r²SCAN gives the 99Ru Mössbauer spectrum of LiRuF5 [C2/c] a δ(Ru) relative to metallic Ru of -0.36 mm/s, an e²qQ for Ru of -1.25 mm/s, a principal component of the electric field gradient at the ruthenium site of -16.1 ×10²¹ V/m² and a Ru quadrupolar asymmetry parameter η_Q of 0.79. rev-vdW-DF2 gives tungsten disulfide (WS2) [P-6m2] (-0.75% isotropic strain within the (0001) plane) a hole effective mass (harmonic mean over directions) of 0.800 m_0, a strain energy E_s of 2.013 meV per atom and a mean in-plane normal stress in the tension-positive convention of -2.193 GPa. Experimentally, WS2 (single layer, P63/mmc) has a hole mass of 0.4 m_e (monolayer, film, 110 K, ARPES). PBEsol predicts that MnFe4Pt3Pd4 [Pmmm] (fixed MnFe4Pt3Ni4 cell) has an isotropic aggregate V_P of 5.954 km/s, a polycrystalline shear wave velocity of 3.030 km/s and a Debye temperature from elastic wave velocities of 439.5 K. r²SCAN gives YbRh6As4 [P-6m2] a lightness in the CIE L*a*b* color space of 76, a CIELAB a* (+ red, − green) of -1, a colour coordinate b* of 0.00 and a chroma in the CIE L*a*b* colour space of 1. r²SCAN gives Sr2CaAl [P4/mmm] a formation energy of -0.07 eV per atom. PBE0 predicts that an yttrium dopant on an aluminum site complexed with interstitial oxygen in alpha-aluminum oxide [R-3c] has a binding energy E_b (energy released on pairing) for (Y_Al–O_i)[2+] from Y_Al[+] + O_i[+] of 0.43 eV, a binding energy E_b (energy released on pairing) for (Y_Al–O_i)[+] from Y_Al[0] + O_i[+] of 0.60 eV and a binding energy E_b (energy released on pairing) for (Y_Al–O_i)[0] from Y_Al[0] + O_i[0] of 0.64 eV. r²SCAN gives Ba2Pt9Ga16 [Immm] a nearest-neighbour bond length d(Pt–Ga) of 2.50 Å and a nearest-neighbour bond length d(Ba–Ga) of 3.32 Å. r²SCAN predicts that ZrCu2Zn [P6_3/mmc] has a ⟨ε_2^inter⟩ (800–2500 nm) of 26.